Formula, Symmetry, Theory, Remark, Ratio of bulk modulus to shear modulus, Longitudinal acoustic velocity [km/s], vt [km/s], Average elastic wave velocity vm [km/s], Debye temperature θD [K], Minimum phonon thermal conductivity [W/mK], experiment
Ti2PdZn3, Fmmm, r2SCAN meta-GGA, "metallic, and in good metals electrons carry most of the heat", 2.69, 4.95, 2.47, 2.77, 336, 0.91, -
lithium gallium nitride, Ia-3, r2SCAN meta-GGA, -, 1.12, 8.12, 5.19, 5.70, 813, 2.4, -
zinc sulphide, P3m1, r2SCAN meta-GGA, -, 2.19, 5.52, 2.94, 3.29, 363, 0.87, "ZnS (F-43m): transverse speed of sound = 2.78 km/s (from the shear modulus and density); ZnS (phase not stated): longitudinal speed of sound = 5.51 km/s, Debye temperature = 339 K"
VMnRu2, P4/mmm, r2SCAN meta-GGA, "metallic, and in good metals electrons carry most of the heat", 1.95, 6.50, 3.58, 3.99, 501, 1.3, -